First-principles data

Task: estimate the HSE06+D3(BJ) result for 3R-molybdenum disulphide (R3m).
Answer: V/N 16.6 Å³/atom
In the lab, it shows a volume of 17.61 Å³/atom (diffraction).

Task: estimate the r2SCAN result for Y3Sc4S8 (C2/m).
Answer: shortest Sc–S bond length 2.62 angstrom and shortest Y–S bond length 2.68 angstrom

Task: estimate the evGW@r²SCAN result for monoclinic indium niobate (+1% uniaxial strain along [010]).
Answer: computed Eg 5.37 eV

Task: estimate the r2SCAN result for CsPuS2O8 (P-1).
Answer: distance to the convex hull 0.0 meV atom⁻¹, cohesive energy 4.87 eV atom⁻¹, mass density 4.55 g/cc and formation energy per atom including spin-orbit coupling -2.146 eV atom⁻¹

Q: What does r2SCAN give for GaCa3P3 (Cmce) (at 300 K)?
A: The κL ∥ a (within one 100 nm grain) is 1.7 W/m·K, the lattice contribution to the thermal conductivity along b within one grain of size 100 nm is 1.9 W/m·K and the lattice thermal conductivity along the c axis within a single 100 nm grain is 1.9 W/m·K.

Q: What does revTPSS give for InSbSSe2 (P3m1) (remark: doubtful: it includes the strain energy of another functional's geometry)?
A: The ΔEf is -0.41 eV atom⁻¹.

Task: estimate the r2SCAN result for Al4RuLa (Pmma).
Answer: La 5d electron count per atom (filled states) 2.3, occupied La 5d band center relative to the Fermi level -2.20 eV, La 4f electron count per atom (filled states) 0.2, occupied La 4f band center relative to the Fermi level -1.24 eV, Ru 4d electron count per atom (filled states) 7.7 and occupied Ru 4d band center relative to the Fermi level -2.46 eV

Q: What does r2SCAN give for Th6TcIn2 (P-62m)?
A: The ΔEf is -0.27 eV atom⁻¹.

Q: What does r2SCAN give for TlAsO3 (P21)?
A: The V/N is 18.6 Å³/atom.

Q: What does PET-OMAD-S (machine-learned potential) give for Al2W3Mo2Ta (C2)?
A: The ΔEf is -0.13 eV atom⁻¹.

Task: estimate the r2SCAN result for FeAg (P4/mmm).
Answer: net magnetic moment μ 1.52 μB/atom

Task: estimate the PBEsol result for CuFeSi (P63/mmc) (remark: not the ground state).
Answer: bulk modulus K 193 GPa

Task: estimate the r²SCAN+rVV10 result for C5H5AgN2O2 (P21/c).
Answer: N 2p electron count per atom (filled states) 3.4, occupied N 2p band centre relative to the VBM -5.56 eV, H 1s electron count per atom (filled states) 0.7 and occupied H 1s band centre relative to the VBM -6.76 eV

Task: estimate the PBEsol result for β′-ZnCu.
Answer: phonon contribution to the resistivity at room temperature along the best-conducting axis 4.30 micro-ohm cm, ratio of the resistivity along the least conductive direction to that along the most conductive 1.00, ρph(77 K) from Ziman's resistivity formula 0.83 micro-ohm cm, phonon-limited temperature coefficient of resistivity α (300 K) 0.350 % per K, electron momentum relaxation time at room temperature (Drude model) 12.0 fs and ħω_p (PBEsol) 9.73 eV

Task: estimate the r²SCAN+U result for Pu2NpBa3O9 (P-3m1).
Answer: distance to the convex hull 44 meV atom⁻¹ and mass density 8.18 g/cc

Task: estimate the LDA result for Hf4Cu4Ge2Si2Bi3Sb (Fmm2).
Answer: D(E) averaged from about 0.4 eV below to about 0.4 eV above EF 0.291 states/eV per atom

Q: What does r2SCAN give for Mg2Rh5B4 (Fmmm)?
A: The V/N is 12.8 Å³/atom.

Task: estimate the r²SCAN+U result for ZnNiP2O7 (P-1).
Answer: largest phonon frequency in the Brillouin zone 1263 cm⁻¹, highest LO phonon frequency at Γ 1254 cm⁻¹, arithmetic mean of the phonon frequencies 491 cm⁻¹, Debye temperature ΘD based on the mean phonon frequency ⟨ω⟩ 942 K, maximum phonon gap 165 cm⁻¹ and zero-point energy 91.3 meV atom⁻¹

Task: estimate the HSE06 result for Ag2EuBaAs2 (P-3m1).
Answer: computed Eg 0.27 eV

Task: estimate the r²SCAN with spin–orbit coupling result for free carriers (electrons) in Ti3Ba4O10 (Fmm2).
Answer: maximum power factor divided by relaxation time at room temperature 8.8 ×10¹⁰ W/(m K² s), maximum power factor divided by relaxation time at 600 K 18 ×10¹⁰ W/(m K² s) and maximum power factor divided by relaxation time at 900 K 37 ×10¹⁰ W/(m K² s)

Task: estimate the r²SCAN+D3(BJ)-ATM+SOC result for CsKGe2F6 (Pm).
Answer: ΔEf -2.64 eV atom⁻¹

Q: What does r2SCAN give for face-centered cubic rhodium metal?
A: The net magnetic moment μ is 0.00 μB/atom.

Q: What does r2SCAN give for AgCoY3 (P-1)?
A: The maximum ρλ over the transport axes is 42.0 ×10⁻¹⁶ Ω m².

Q: What does r²SCAN+rVV10 shifted to the HSE06 gap give for C9H12N2O2S (P21)?
A: The direct absorption onset at α = 1 μm⁻¹ is 5.36 eV, the computed onset energy in excess of the band gap Eg is 0.16 eV, the direct absorption onset at α = 10 μm⁻¹ is 5.44 eV, the absorption coefficient at 589 nm from direct transitions is 0.00 per μm and the limiting efficiency of a 0.5-micrometre-thick solar cell based on the direct absorption spectrum is 0.0 %.